Calculated properties

formula & symmetry & functional & result & experiment \\
\hline
NiO & Fm-3m & r2SCANh & calculated band gap 4.02 eV & band gap 3.8 eV (rocksalt, reflectance) \\
orthorhombic Y$_{2}$Ni$_{2}$Ga & Immm & r²SCAN & plasma frequency 3.90 eV; rms Fermi velocity 4.34 ×10⁵ m/s; resistivity times mean free path 14.8 ×10⁻¹⁶ Ω m²; lowest plasma frequency 2.63 eV; highest plasma frequency 4.91 eV; resistivity times mean free path along best axis 10.7 ×10⁻¹⁶ Ω m² & - \\
orthorhombic NbRhPt & Cmcm & r²SCAN & field gradient Vzz (Nb) -1.04 ×10²¹ V/m²; field gradient's asymmetry (Nb) 0.09; quadrupole coupling size (Nb) 8.07 MHz; highest NQR line (Nb) 1.34 MHz; field gradient Vzz (Rh) -0.98 ×10²¹ V/m² & - \\
monoclinic Rb(O$_{2}$)$_{3}$ & C2/c & r²SCAN & calculated least direct gap 0.17 eV & - \\